Simulation summary

Calculations on ZrO5N2 [No. 11] with r2SCAN+rVV10 yield a cell volume per atom of 14.1 Å3/atom.
Calculations on TiSe2 (titanium diselenide) [No. 14] with SevenNet-0+D3(BJ) (machine-learned potential) (remark: doubtful: it relaxed to a cell whose proportions differ from the given one's by over 8%) yield a max. Γ phonon freq. (computed cell) of 255.9 cm^-1.
With r2SCAN+SOC, we obtain for MgSnP2O8 [No. 12] a valence-band spin splitting of 0.00 meV, a valence-band spin-splitting coefficient α of 0.00 eV Å, a CB spin splitting of 0.00 meV and a coefficient α of the linear-in-k spin splitting in the conduction band of 0.00 eV Å.
Calculations on RuTl2Na3O6 [No. 12] with DFT-r2SCAN yield a modulus of the Ru atomic spin moment with SO coupling of 0.81 μ_B and a total spin mag. moment incl. SO coupling of 1.05 μB per formula unit.
With r2SCAN+rVV10, we obtain for NpTl2O2Cl4 [No. 12] an electron DOS effective mass of 8.4 m_0, an electron effective density of states (Nc) at 300 K of 6.2e+20 cm⁻³, an energy separation to the next conduction band of the same spin of 0.02 eV, a separation between Ec↑ and Ec↓ of 0.46 eV, a valence-band density-of-states effective mass of 23 m_0 and an effective DOS Nv (T = 300 K) of 2.7e+21 cm⁻³.
With DFT-r2SCAN, we obtain for Al4Au3PdCa2 [No. 115] an Im ε_inter at ħω = 3 eV of 5.9 and an Im ε_inter at ħω = 5 eV of 5.8.
With r2SCAN+U, we obtain for K2UI5 [Pnma] a cell volume per atom of 41.3 Å3/atom.
With DFT-r2SCAN, we obtain for orthorhombic barium disilicide [No. 62] a lattice vibrational free energy at 50 K of 35 meV atom⁻¹, a lattice vibrational free energy at 100 K of 30 meV atom⁻¹, a lattice vibrational free energy at 200 K of 9 meV atom⁻¹, a lattice vibrational free energy at 298 K of -22 meV atom⁻¹, a lattice vibrational free energy at 600 K of -160 meV atom⁻¹ and a lattice vibrational free energy at 1000 K of -400 meV atom⁻¹.
Calculations on Ag3AsS4 [Pmn21] with r2SCAN+SOC (remark: The undoped crystal's own electrons and holes change the coefficient by 10 μV/K or more up to 10¹⁹ per cm³ at 900 K, and the second set's often at heavier doping and lower temperature too. Those values hang on the gap, and on giving electrons and holes the same relaxation time. r2SCAN usually makes a gap too narrow. HSE06 gives these bands a gap of 1.56 eV) yield a relaxation-time-normalized electrical conductivity of the undoped crystal at 600 K of 0.0018 ×10¹⁸ per Ω m s and a relaxation-time-normalized electrical conductivity of the undoped crystal at 900 K of 0.047 ×10¹⁸ per Ω m s.
With DFT (LDA), we obtain for RhNaRb2I6 [No. 164] (remark: doubtful) a CBM effective mass of 0.62 m_0.
Calculations on InZnRhBa [No. 160] with DFT-r2SCAN yield an intraband plasma frequency of 3.64 eV, a square root of the mean-square Fermi velocity of 3.88 ×10⁵ m/s, a ρ0 × λ of 17.5 ×10⁻¹⁶ Ω m², a minimum plasma frequency of 2.15 eV, a maximum Drude plasma frequency of 4.20 eV and a ρλ product along the best axis of 14.9 ×10⁻¹⁶ Ω m².
When Pd2Ga (Pnma) is measured, the volume is 14.54 Å³/atom (diffraction). Calculations on Pd2Ga [P63/mmc] with DFT-r2SCAN yield a cell volume per atom of 14.7 Å3/atom.
With HSE06+SOC, we obtain for free holes in ScAu3O6 [No. 2] a thermopower at 900 K for a doping level of 1e+18 cm⁻³ of 774 μV K⁻¹, a thermopower at 900 K for a doping level of 1e+19 cm⁻³ of 576 μV K⁻¹, a thermopower at 900 K for a doping level of 1e+20 cm⁻³ of 380 μV K⁻¹ and a thermopower at 900 K for a doping level of 1e+21 cm⁻³ of 196 μV K⁻¹.
With r2SCAN with HSE06 band edges, we obtain for an O vacancy in CdMgO2 [No. 8] (site 2a at 0.31 0 0.46) (remark: further charges may be stable) a zero-phonon energy for hole capture at a centre of charge 0 of 1.24 eV, a lattice relaxation energy for hole capture by the 0 charge state of 0.64 eV, an average phonon energy ⟨ħω⟩ for hole trapping at a defect of charge 0 of 35 meV, a lower-bound estimate of the Huang–Rhys parameter S for hole trapping in charge state 0 of 18.3, a classical hole capture barrier from the configuration coordinate diagram (initial charge 0) of 0.14 eV and an emission maximum assuming radiative hole capture by a center of charge 0 of 0.60 eV.
With r2SCAN and r2SCAN+rVV10, we obtain for Y2BaSe4 [No. 63] an ε(0) of 16.0.
Calculations on Pt5Ni5W2 [No. 12] with DFT-r2SCAN yield a theoretical energy gap including spin-orbit interaction of 0.00 eV.
With DFT-r2SCAN, we obtain for Cu5MgSc4 [No. 123] a shear modulus of 43.0 GPa, a modulus of elasticity in tension of 111 GPa, a transverse contraction ratio of 0.29, a ρ of 5.20 g/cm^3, a bulk modulus −V(∂P/∂V) of 89.2 GPa and a universal anisotropic index of 0.45.
With DFT-r2SCAN, we obtain for Cu4Y3Si4 [No. 71] a resistivity temperature coefficient α at 300 K of 0.38 % per K, a resistivity ρ at T = 77 K of 2.7 μΩ cm, a lowest 8 nm nanowire resistivity among the three axes at 300 K of 32 μΩ cm, a 300 K current-weighted mean free path of conduction electrons of 16 nm, a Drude scattering time τ at 300 K of 25 fs and an electronic part of the thermal conductivity at 300 K derived from the electrical resistivity via the W–F law of 37 W m-1 K-1.
With DFT-r2SCAN, we obtain for La3MnAlS7 [P63] an αV/3 at 300 K of 10.7 ppm/K, a mean coefficient of linear thermal expansion from 300 to 1000 K of 11.3 ppm/K, an αL (full QHA, 300 K) of 11.4 ppm/K, a Gruneisen constant at 300 K of 1.14, a rate of pressure rise with temperature at constant volume at 300 K of 1.9 MPa/K and a volumetric expansion from zero-point vibrations relative to the static lattice of 0.46 % of volume.
Calculations on CoKO2 [No. 122] with r2SCAN+U yield a formation enthalpy of -1.42 eV per atom.
Calculations on Ga5Mn2Zr [No. 139] with DFT-r2SCAN yield a N_4d(EF) of Zr in states/(eV·Zr atom) of 0.40, a N_3d(EF) of Mn in states/(eV·Mn atom) of 0.59, a N_4s(EF) of Ga in states/(eV·Ga atom) of 0.028 and a N_4p(EF) of Ga in states/(eV·Ga atom) of 0.13.
With HSE06+SOC, we obtain for n-type carriers in ZnBaB2O5 [No. 5] a thermopower at 900 K for a doping level of 1e+18 cm⁻³ of -552 μV K⁻¹, a thermopower at 900 K for a doping level of 1e+19 cm⁻³ of -355 μV K⁻¹ and a thermopower at 900 K for a doping level of 1e+20 cm⁻³ of -170 μV K⁻¹.
Calculations on yttrium scandate (001) (Pnma) grown on HfGeTe4 (010) (Cmc21), coincidence cell 2 with r2SCAN+rVV10 with HSE06 band edges yield an Ev(YScO3) - Ev(HfGeTe4) of -2.49 eV and an Ec(YScO3) - Ec(HfGeTe4) of 3.16 eV.
Calculations on largely disordered MgPt/a-HfSiO4 with DFT-r2SCAN (remark: a learned potential made the glass; this method failed its lab check) yield an effective work function of 3.943 eV.
Calculations on In2PdLa [No. 225] with DFT (LDA) (remark: doubtful: the cell and its end members may not have kept one structure) yield an E_mix (ref. PdIn and LaIn, both Pm-3m) of 55.62 meV atom⁻¹.
With DFT-PBEsol, we obtain for PtRbCsC2 [No. 156] a cell volume per atom of 27.0 Å3/atom.
With DFT-HSE06, we obtain for Sr2OTe [No. 129] a theoretical energy band gap of 2.84 eV.
With r2SCAN+SOC, we obtain for Ga2MnTi [No. 123] a μ_orb of Ti (spins ∥ a) of -0.006 μ_B.
With r2SCAN+rVV10, we obtain for AsTe [No. 225] an ω_max of 162 cm^-1, a DOS-weighted average phonon frequency ωav of 96 cm^-1, a Debye temperature from the first moment of the phonon density of states of 184 K, a widest phononic band gap of 0 cm^-1, a ZPVE of 17.8 meV atom⁻¹ and a constant-volume specific heat capacity at 298 K of 0.242 J/g·K.
With r2SCAN+rVV10, we obtain for CdIBr2 [No. 2] an energy above the ground-state hull of 60 meV atom⁻¹, an E_coh per atom of 2.16 eV per atom, a ρ of 4.80 g/cm^3 and a formation enthalpy with spin-orbit coupling of -0.723 eV per atom.
With r2SCAN+rVV10, we obtain for Pb2HF5 [No. 63] a formation enthalpy of -2.25 eV per atom.
Calculations on Zn8Ta7O24(HCO3) [No. 6] with r2SCANh yield a theoretical energy band gap of 4.76 eV.